Simulation summary

At the self-consistent phonons (a learned potential corrected by r²SCAN, on DFT's structure as the potential relaxed it when warm) level, cubic Ba2CaWO6 (temperature: 300) shows a vibrational entropy at 300 K by SCPH in a potential corrected to r2SCAN of 255 J/(mol K) and a temperature from which it is stable by SCPH in a potential corrected to r2SCAN of 300 K.
According to r²SCAN, harmonic, beta-BaCu2S2 (element: Cu) has a ratio of the lowest phonon gap's upper edge to its lower (1 if there is no gap) by r2SCAN of 1.12, a zero-point energy by r2SCAN of 26.4 meV per atom, a vibrational entropy at 298 K by r2SCAN of 195.5 J/(mol K), a harmonic heat capacity at 298 K by r2SCAN of 118.5 J/(mol K), a mean frequency of Cu's vibrations by r2SCAN of 94 cm⁻¹ and a root-mean-square displacement of Cu along one axis at 298 K by r2SCAN of 0.135 Å.
According to PBEsol, harmonic, at constant volume, ordered Zr2.5Ti0.5O (P222_1) has a harmonic heat capacity at 298 K by PBEsol of 87.6 J/(mol K).
At the PET-OMAD-S (machine-learned potential) level, the barium gold antimonide BaAuSb (P6_3/mmc) shows a lowest optical phonon at the zone centre (negative if imaginary) of 44.08 cm⁻¹, a mean linear thermal expansion coefficient at 300 K of 14.58 10⁻⁶/K, a thermal expansion coefficient across the c axis at 300 K of 8.327 10⁻⁶/K, a thermal expansion coefficient along the c axis at 300 K of 27.09 10⁻⁶/K, a mean Grüneisen parameter at 300 K of 1.447 and a heat capacity at constant pressure at 300 K of 75.00 J/(mol K).
According to PET-OMAD-S (machine-learned potential), epsilon-HfH2 (I4/mmm) has a lowest optical phonon at the zone centre (negative if imaginary) of 1102 cm⁻¹, a mean linear thermal expansion coefficient at 300 K of 4.601 10⁻⁶/K, a mean Grüneisen parameter at 300 K of 1.084, a heat capacity at constant pressure at 300 K of 30.00 J/(mol K) and an entropy at 298.15 K of 41.94 J/(mol K).
According to a learned potential, harmonic, on a structure that the potential relaxed and DFT didn't, BaVO3F (Pnma) has a zero-point energy by a learned potential of 63.8 meV per atom and a vibrational entropy at 298 K by a learned potential of 132.0 J/(mol K).
According to DFT (PBEsol), the cadmium titanium tin oxide Cd2TiSnO6 (R3) has a mean electronic relative permittivity of 5.420, a mean linear thermal expansion coefficient at 300 K of 7.835 10⁻⁶/K, a mean Grüneisen parameter at 300 K of 1.301, a heat capacity at constant pressure at 300 K of 201.0 J/(mol K), an entropy at 298.15 K of 215.9 J/(mol K) and a long-wavelength refractive index (mean over directions) of 2.328.
At the a learned potential, quasi-harmonic to first order, at constant pressure, on a structure that the potential relaxed and DFT didn't level, Zn8I2O15 (P-31m) shows a heat capacity at constant pressure at 300 K by a learned potential of 492 J/(mol K).
At the PBEsol, harmonic, at constant volume level, the scandium aluminum germanide ScAlGe (Cmcm) (element: Ge) shows a harmonic heat capacity at 298 K by PBEsol of 68.7 J/(mol K).
At the harmonic phonons (r²SCAN+U, with PBE+U's Born charges) level, the chromium molybdenum fluoride CrMoF6 (R-3) shows a mean phonon frequency by r2SCAN+U of 313 cm⁻¹, a top of the phonon spectrum by r2SCAN+U of 682 cm⁻¹, a zero-point energy by r2SCAN+U of 58.2 meV per atom and a harmonic heat capacity at 298 K by r2SCAN+U of 161.6 J/(mol K).
According to harmonic phonons (r²SCAN+U, with PBEsol's Born charges), CaCu3Ti4O12 (Im-3) has a ratio of the lowest phonon gap's upper edge to its lower (1 if there is no gap) by r2SCAN+U of 1.06, a zero-point energy by r2SCAN+U of 66.6 meV per atom, a vibrational entropy at 298 K by r2SCAN+U of 356 J/(mol K) and a harmonic heat capacity at 298 K by r2SCAN+U of 384 J/(mol K). In the lab, it shows a standard entropy of 368.4 J/(mol K) (polycrystal, 298.15 K, low-temperature adiabatic and relaxation calorimetry).
According to a learned potential, harmonic, at constant volume, on a structure that the potential relaxed and DFT didn't, the strontium tin tungsten oxide Sr4SnW2O12 (R-3) has a harmonic heat capacity at 298 K by a learned potential of 370 J/(mol K).
At the DFT (PBEsol) level, ordered InSb0.5As0.5 (P-4m2) shows a mean linear thermal expansion coefficient at 300 K of 5.307 10⁻⁶/K, a mean Grüneisen parameter at 300 K of 0.605, a heat capacity at constant pressure at 300 K of 48.16 J/(mol K) and an entropy at 298.15 K of 84.02 J/(mol K).
At the PBEsol, quasi-harmonic to first order, at constant pressure, with the electrons' part, if any level, fergusonite NdNbO4 shows a heat capacity at constant pressure at 300 K by PBEsol of 118.2 J/(mol K).
At the PET-OMAD-S (machine-learned potential) level, NbRu2Al (P4/mmm) shows an entropy at 298.15 K of 105.96 J/(mol K).
At the PET-OMAD-S (machine-learned potential) level, the Mg-Ag-Bi compound MgAgBi (F-43m) shows a lowest optical phonon at the zone centre (negative if imaginary) of 115.1 cm⁻¹, a mean linear thermal expansion coefficient at 300 K of 21.90 10⁻⁶/K, a mean Grüneisen parameter at 300 K of 2.102, a heat capacity at constant pressure at 300 K of 75.78 J/(mol K) and an entropy at 298.15 K of 133.77 J/(mol K).
At the PET-OMat, quasi-harmonic to first order, at constant pressure, on a structure that the potential relaxed and DFT didn't level, Nd3MgO (Pm-3m) shows a heat capacity at constant pressure at 300 K by a learned potential of 119.5 J/(mol K).
At the PET-OMAD-S (machine-learned potential) level, hexagonal NbB2 (pressure: 8 GPa) shows a lowest optical phonon at the zone centre (negative if imaginary) of 423.4 cm⁻¹, a mean linear thermal expansion coefficient at 300 K of 6.906 10⁻⁶/K, a thermal expansion coefficient across the c axis at 300 K of 2.785 10⁻⁶/K, a thermal expansion coefficient along the c axis at 300 K of 15.15 10⁻⁶/K, a mean Grüneisen parameter at 300 K of 1.754 and a heat capacity at constant pressure at 300 K of 49.08 J/(mol K). Experiment gives NbB2 (P6/mmm) at ambient pressure a linear thermal expansion coefficient of 8 10⁻⁶/K (300 to 1300 K), a linear thermal expansion coefficient of 5.51 10⁻⁶/K (polycrystal, in the basal plane, 298 to 1023 K, high-temperature X-ray diffraction), a linear thermal expansion coefficient of 9.21 10⁻⁶/K (polycrystal, along c, 298 to 1023 K, high-temperature X-ray diffraction) and a heat capacity of 49.41 J/(mol K) (298.16 K).
At the DFT (PBEsol) level, fcc Al shows a mean linear thermal expansion coefficient at 300 K of 19.05 10⁻⁶/K, a mean Grüneisen parameter at 300 K of 2.010, a heat capacity at constant pressure at 300 K of 23.77 J/(mol K) and an entropy at 298.15 K of 26.75 J/(mol K). When it is measured, the linear thermal expansion coefficient is 23 10⁻⁶/K (344 K), the Grüneisen parameter is 2.19, the heat capacity is 24 J/(mol K) (fcc) and the standard entropy is 28.3 J/(mol K) (298.15 K).
At the r²SCAN, harmonic, at constant volume level, Li2ZrBr4Cl2 (Cc) shows a harmonic heat capacity at 298 K by r2SCAN of 213.3 J/(mol K).
According to r²SCAN, quasi-harmonic to first order, at constant pressure, antifluorite Be2C has a heat capacity at constant pressure at 300 K by r2SCAN of 39.0 J/(mol K). Measurements on it find a heat capacity of 41.97 J/(mol K) (CaF2 type).
At the DFT (PBEsol) level, CdZn2Se3 (I-4m2) shows a lowest optical phonon at the zone centre (negative if imaginary) of 47.67 cm⁻¹, a mean linear thermal expansion coefficient at 300 K of 6.383 10⁻⁶/K, a mean Grüneisen parameter at 300 K of 0.705, a heat capacity at constant pressure at 300 K of 143.46 J/(mol K) and an entropy at 298.15 K of 231.66 J/(mol K).
According to PBEsol, quasi-harmonic to first order, at constant pressure, FeB-type ZrSi has a heat capacity at constant pressure at 300 K by PBEsol of 44.4 J/(mol K).
According to DFT (PBEsol), 2H-SiC has an entropy at 298.15 K of 17.236 J/(mol K). Experimentally, SiC (α, P63mc) has a standard entropy of 16.6 J/(mol K) (298 K).